When WPt3 [I4/mmm] is calculated with DFT (r2SCAN), the wavelength of the dip in reflectivity is 660 nm and the reflectivity at the bottom of the spectral dip is 55 %. We ran DFT (r2SCAN) on CsCl-type RhHo and found that its first-neighbor distance r(Ho–Rh) is 2.93 Å. We ran DFT (r2SCAN) on NiCo4Nb [F-43m] and found that its 400–700 nm absorption cross section per volume of a sphere in water in the small-particle limit is 11 μm²/μm³ and its 700–1350 nm absorption cross section per volume of a sphere in water in the small-particle limit is 3.7 μm²/μm³. We ran DFT (r2SCAN) on Zr2Hf [P-62m] and found that its Fermi-level DOS including spin-orbit effects is 0.73 per eV per atom and its cohesive energy including spin-orbit coupling is 5.72 eV/atom. When LaCr3(BO3)4 (lanthanum chromium borate) [R32] is calculated with r²SCAN+U, the V/N is 10.0 Å^3/atom. We ran DFT (r2SCAN) on Hf2RuPdSb2 [I-42d] and found that its shear modulus is 65.4 GPa, its Young's modulus of elasticity is 171 GPa, its ν is 0.31, its ρ is 10.7 g/cc, its bulk modulus (K) is 146 GPa and its Ranganathan–Ostoja-Starzewski anisotropy index is 0.05. We ran r²SCAN with HSE06 band edges on a N dopant on an O site in orthorhombic arsenic pentoxide (4a position with (x, y, z) = (0.21, 0.22, 0.25)) and found that its PL FWHM (300 K, hole capture, initial charge -1) is 0.68 eV. We ran DFT (r2SCAN) on Ru2WP [P4/mmm] and found that its electric field gradient V_zz at W is 5.26 ×10²¹ V/m², its electric field gradient asymmetry η at the tungsten nucleus is 0.00, its electric field gradient V_zz at Ru is -1.76 ×10²¹ V/m², its electric field gradient asymmetry η at the ruthenium nucleus is 0.00, its magnitude of C_Q(Ru) is 19.6 MHz and its highest nuclear quadrupole resonance frequency of ruthenium is 5.88 MHz. We ran DFT (r2SCAN) on NbTiY2Si2 [P-4m2] and found that its Y 4d partial density of states at the Fermi level per eV per Y atom is 0.53, its Ti 3d partial density of states at the Fermi level per eV per Ti atom is 0.87, its Nb 4d partial density of states at the Fermi level per eV per Nb atom is 0.80 and its Si 3p partial density of states at the Fermi level per eV per Si atom is 0.11. We ran DFT (r2SCAN) on Cu2O(SO4) (copper oxysulfate) [Pnnm] and found that its elastic stiffness constant C44 is 10.7 GPa, its elastic stiffness constant C55 is 23.7 GPa and its elastic stiffness constant C66 is 39.3 GPa. We ran r²SCAN+rVV10 on BiSn2Sb2 [R-3m] and found that its L* value is 96, its color coordinate a* is 0.00, its CIE b* is 0.00 and its chroma (C*_ab) is 0.00. We ran r²SCAN with spin–orbit coupling on Mn9TaHf2 [R-3m] and found that its local orbital moment on Hf with [0.50 1 0.01] as the spin quantisation axis is -0.016 Bohr magnetons and its hafnium orbital moment m_orb for S ∥ a is -0.018 Bohr magnetons. When Sr2TiO4 (I4/mmm) is measured, the highest zone-centre phonon is 578 cm⁻¹ (powder, Raman). When Ruddlesden-Popper strontium orthotitanate is calculated with optB88-vdW (remark: without LO-TO splitting), the highest Γ-point phonon frequency is 548 cm^-1. When θ-alumina (+3.6% uniaxial deformation along [100]) is calculated with BEEF-vdW, the average electron effective mass is 0.38 mₑ. When CuZnO3H3Cl [P21/m] is calculated with r²SCAN+U+rVV10, the antiferromagnetic transition temperature is 3.6 K, the magnetic ordering temperature in the mean-field approximation is 5.9 K, the asymptotic Curie temperature is 0.85 K, the energy span of the magnon dispersion is 4.8 meV, the highest magnon speed is 1.1 km/s and the slowest magnon speed is 0.24 km/s. We ran hybrid DFT (HSE06) on In2ScBiO6 [R3] and found that its calculated minimum direct band gap is 3.96 eV, its calculated band gap with SOC is 3.53 eV and its calculated lowest direct bandgap including spin-orbit interaction is 3.58 eV. We ran hybrid DFT (HSE06) on Cd2Mg2TeSe3 [Pm] and found that its calculated band-gap energy is 2.23 eV. We ran r²SCAN+rVV10 on Ca5Si2Te2 [Cmce] and found that its calculated minimum direct band gap is 1.28 eV and its calculated band gap with SOC is 1.20 eV. We ran PBEsol with spin–orbit coupling on PbLi3 [Fm-3m] and found that its plasma energy ħω_p is 4.8 eV, its root mean square electron velocity on the Fermi surface is 0.71 ×10⁶ m/s, its sum of the spin-up and spin-down DOS at the Fermi energy is 0.32 per eV per atom, its dimensionless electron–phonon coupling (EPC) strength λ is 0.47, its transport electron-phonon coupling constant is 0.47 and its median phonon energy weighted by α_tr²F(ω)/ω is 7.8 meV. When PbB4O7 (lead tetraborate) [Pmn21] is calculated with DFT (r2SCAN), the powder SHG coefficient is 1.50 pm/V, the largest nonlinear optical coefficient d with fundamental and second harmonic polarised in the same direction is 2.14 pm/V and the Miller's delta is 0.077 pm/V. In the lab, Pd2As (Cmc21) shows a volume of 14.98 Å³/atom (diffraction). We ran DFT (r2SCAN) on Pd2As [Amm2] and found that its V/N is 15.9 Å^3/atom. Experimentally, unstrained ZnO (P63mc) has a volume of 11.90 Å³/atom (293 K, diffraction). When ZnO (zinc oxide) [P3m1] (biaxially strained by +1.2% in the (0001) plane) is calculated with hybrid DFT (HSE06), the V/N is 12.1 Å^3/atom. Measurements on SnBaLi2S4 (I-42m) find a band gap of 3.07 eV (tetragonal). When SnBaLi2S4 [I-42m] is calculated with DFT (r2SCAN), the bandgap (r2SCAN, SOC not included) is 2.93 eV. We ran DFT (r2SCAN) on Pd2YLiP2 [P-3m1] and found that its wavelength of the dip in reflectivity is 550 nm and its reflectivity at the bottom of the spectral dip is 25 %.